Calculated properties

Formula	Space group	Theory	Result	experimental value
Cu2RbTaTe4	No. 40	r2SCAN+rVV10	volume per atom 30.9 A^3/atom	-
LiCo2O4H	P-3m1	r²SCAN	theoretical density 5.09 g/cm3; atomisation energy per atom 4.59 eV atom⁻¹	-
Ba6OSr4	No. 81	r²SCAN	theoretical density 3.12 g/cm3; atomisation energy per atom 2.51 eV atom⁻¹; density of states at the Fermi level 1.06 per eV per atom	-
zinc-blende BP	F-43m	PET-OMAD-S (machine-learned potential)	Hill shear modulus 133.7 GPa; Hill Young's modulus E_H 313.4 GPa; elastic tensor component C11 300.2 GPa; elastic tensor component C12 89.27 GPa; elastic tensor component C44 156.6 GPa; Hill-averaged Poisson ratio 0.173	shear modulus = 136 GPa, Young's modulus = 324 GPa, C11 = 315 GPa (293 K), C12 = 83 GPa (single crystal, picosecond interferometry at room temperature), C44 = 160 GPa (zincblende, 298 K, Brillouin scattering), Poisson's ratio = 0.19
Br3Ga	No. 194	r2SCAN+D4	net magnetization 0.00 μ_B/atom	-
B2CaCdO5	No. 14	r2SCANh	formation energy per atom -2.58 eV atom⁻¹	-
IrNbRu2	No. 123	LDA	volume per atom 14.1 A^3/atom	-
F6FeKPd	No. 131	r2SCAN+U	theoretical band gap 1.42 eV	-
Mn2NO	No. 123	r²SCAN	volume per atom 10.0 A^3/atom	-
Mn5Au3Ga	C2	r²SCAN	net magnetization 0.00 μ_B/atom	-
ZrZn	R-3m	r2SCAN+rVV10	net magnetization 0.10 μ_B/atom	-
AuMgPd	No. 62	r²SCAN	formation energy per atom -0.57 eV atom⁻¹	-